Simulation summary

Mn2TiO6 (P42/mnm, #136) | DFT-r2SCAN | computed minimum direct band gap: 0.87 eV
Cu2MoO4 (Fd-3m) | DFT-HSE06 | computed minimum direct band gap: 1.99 eV | computed band gap with SOC: 1.96 eV
C12H13CdCl2N5 (P-1) | DFT-HSE06 | computed minimum direct band gap: 4.04 eV | computed band gap with SOC: 4.04 eV
Na4Sn3F10 (C2/c, #15) | DFT-r2SCAN | computed minimum direct band gap: 3.99 eV | computed band gap with SOC: 3.61 eV
RaPd2S4 (P21/m, #11) | DFT-HSE06 | computed minimum direct band gap: 2.07 eV | computed band gap with SOC: 1.83 eV | computed smallest same-k valence-to-conduction gap with SOC: 2.05 eV
Ba2SeS (I41/amd, #141) | r²SCAN+rVV10 | computed minimum direct band gap: 2.37 eV
CoB4O7 (Cmcm) | GW (G₀W₀@r²SCAN) | computed minimum direct band gap: 5.40 eV | computed band gap with SOC: 5.36 eV | QP renormalization factor Z_VBM: 0.74 | quasiparticle renormalization factor Z at the CBM: 0.74
MgC4N2H4Cl2 (Cmmm) | DFT-HSE06 | computed minimum direct band gap: 4.15 eV
C12H12ErNaO12 (C2221) | DFT-HSE06 (remark: 4f levels left out) | computed minimum direct band gap: 3.76 eV
SrAu2F8 (I-4) | DFT-HSE06 | computed minimum direct band gap: 4.72 eV | computed band gap with SOC: 4.53 eV | computed smallest same-k valence-to-conduction gap with SOC: 4.53 eV
CaIn2As2 (R-3m, #166) | DFT-HSE06 | computed minimum direct band gap: 0.47 eV | computed band gap with SOC: 0.46 eV
Li2B3O4F3 (P212121, #19) | DFT-r2SCAN | computed minimum direct band gap: 7.29 eV
AgInMoO5 (C2/c, #15) | DFT-HSE06 | computed minimum direct band gap: 3.17 eV | computed band gap with SOC: 3.01 eV
Zn2FeV3O8 (R-3m) | r²SCAN+U | computed minimum direct band gap: 1.04 eV
tribarium tungstate (Ba3WO6) (P-1, #2) | DFT-r2SCAN | computed minimum direct band gap: 3.36 eV | computed band gap with SOC: 3.28 eV
BaCe2ZnP4 (Cmcm, #63) | DFT-HSE06 | computed minimum direct band gap: 0.99 eV | computed band gap with SOC: 0.91 eV
Na3ErV2O8 (P21/c, #14) | DFT-HSE06 (remark: 4f levels left out) | computed minimum direct band gap: 5.32 eV
potassium trihydrogen selenite (KH3Se2O6) (Pbcn, #60), at the r2SCAN+rVV10 geometry | DD-RSH-CAM with spin-orbit coupling | computed minimum direct band gap: 8.28 eV [observed: optical gap 4.9 eV (single crystal, 298 K, approximate value, optical absorption edge)]
Sr3Ga3TaSi2O14 (P321) | r²SCANh | computed minimum direct band gap: 5.73 eV | density ρ: 5.14 g cm⁻³ | signed distance to the hull of all other phases (positive above): -20 meV atom⁻¹ [observed: density 5.12 g/cm³ (langasite type, single crystal, 298 K)]
LuLF (LiLuF4) (I41/a, #88) | DFT-HSE06 | computed minimum direct band gap: 10.12 eV [observed: band gap 11.0 eV (scheelite)]
VW4Se10 (R3m, #160) | DFT-HSE06 | computed minimum direct band gap: 0.38 eV
Bi2ScS4Br (P21/m, #11) | DFT-HSE06 | computed minimum direct band gap: 2.65 eV
Ba2SrPbS4 (Imma) | DFT-HSE06 | computed minimum direct band gap: 3.20 eV | computed band gap with SOC: 2.83 eV | computed smallest same-k valence-to-conduction gap with SOC: 2.83 eV
AgMg2NpO6 (R3, #146) | DFT-HSE06 | computed minimum direct band gap: 2.07 eV | computed band gap with SOC: 1.70 eV | computed smallest same-k valence-to-conduction gap with SOC: 1.77 eV
nickel phosphorus triselenide (NiPSe3) (C2/m, #12) | DFT-HSE06 | computed minimum direct band gap: 2.42 eV [observed: optical gap 1.2 eV]
Cr2OSe (P21/m, #11) | DFT-HSE06 | computed minimum direct band gap: 2.03 eV
Ra3Mo2O9 (R-3c, #167) | r²SCAN+U | computed minimum direct band gap: 3.22 eV
BaMg2Bi2 (P-3m1, #164) | GW (G₀W₀@r²SCAN) | computed minimum direct band gap: 1.42 eV | QP renormalization factor Z_VBM: 0.77 | quasiparticle renormalization factor Z at the CBM: 0.79 | computed band gap with SOC: 0.85 eV | computed smallest same-k valence-to-conduction gap with SOC: 0.85 eV
Ag2PbGaF8 (P2/m, #10) | DFT-HSE06 | computed minimum direct band gap: 1.03 eV | computed band gap with SOC: 0.98 eV
BiGaTeO6 (P312, #149) | DFT-HSE06 | computed minimum direct band gap: 3.83 eV | density ρ: 7.24 g cm⁻³ | signed distance to the hull of all other phases (positive above): -34 meV atom⁻¹ [observed: band gap 3.49 eV (298 K, UV-vis diffuse reflectance)]
thallium(I) nitrite (TlNO2) (P3121, #152) | DFT-HSE06 | computed minimum direct band gap: 3.02 eV | computed band gap with SOC: 2.87 eV | computed smallest same-k valence-to-conduction gap with SOC: 2.88 eV
Na5ClF4 (C2/m, #12) | DFT-HSE06 | computed minimum direct band gap: 6.07 eV | computed band gap with SOC: 6.07 eV